Calculations on amorphous SiMgYOx (Si:Mg:Y = 73:15:12) with r²SCAN+rVV10 (remark: a learned potential made the glass; this method failed its lab check; its conductivities tend to be low) yield a thermal conductivity (Allen-Feldman, 300 K) of 0.866 W/(m·K) and an α(300 K) of 0.448 mm²/s.
In the lab, unstrained InAs (F-43m) shows a volume of 27.79 Å³/atom (diffraction). Calculations on NaCl-type indium(III) arsenide (+2% biaxial strain in the (001) plane) with GFN1-xTB (tight binding) yield a volume of 20.3 Å3/atom.
With hybrid DFT (HSE06), we obtain for Ti2CuAl3 (R-3m) (+0.75% biaxial strain in the (11-20) plane) a lowest zone-centre optic mode frequency (negative when imaginary) of 115.9 cm⁻¹.
Calculations on CuCdAlTe3 (Cm) with HSE06+D3 yield a computed E_gap of 1.65 eV.
Calculations on LaYSe2 (P4/mmm) with r²SCAN+rVV10 yield a closest La–Se contact distance of 2.96 Å and a closest Y–Se contact distance of 2.96 Å.
With TASK, we obtain for CdGa2SnAs4 (I-42m) an electron effective mass m* of 0.05 mₑ.
With DFT (r2SCAN), we obtain for V3As2 (P4/m) a magnetic moment of 0.20 μB/atom.
Calculations on tricopper silicide (Cmcm) with DFT (r2SCAN) yield a 3d orbital population per Cu atom (occupied states) of 9.7, a DOS-weighted average of E − E_F over occupied Cu 3d states of -3.70 eV, a 3p orbital population per Si atom (occupied states) of 3.5 and a DOS-weighted average of E − E_F over occupied Si 3p states of -4.55 eV.